DFT results

GeW₁₈S₃₅ [P3m1] was studied in vdW-DF3-opt2, where its cell volume per atom equals 18 Å3/atom. Within r2SCAN, Ba₃Ca₁₃ [Amm2] is found to have a cell volume per atom of 47 Å3/atom. Measurements on UCoGa5 (P4/mmm) find a volume of 17.24 Å³/atom (diffraction). Within PET-OMat-S (machine-learned potential), UCoGa5 [P4/mmm] is found to have a cell volume per atom of 17 Å3/atom. TiP₂ [P4/nmm] was studied in r2SCAN, where its cell volume per atom equals 14 Å3/atom. PuVCl₅ [P2₁/m] was studied in r²SCAN+U+rVV10, where its cell volume per atom equals 26 Å3/atom. Within r2SCAN, Co₆NiPt₅ [Immm] is found to have a cell volume per atom of 13 Å3/atom. Ba2Mg16Ga [R3m] was studied in r2SCAN, where its cell volume per atom equals 26 Å3/atom. C6H4ClNO [P21] (at 0.5 GPa) was studied in HSE06+D3(BJ), where its cell volume per atom equals 11 Å3/atom.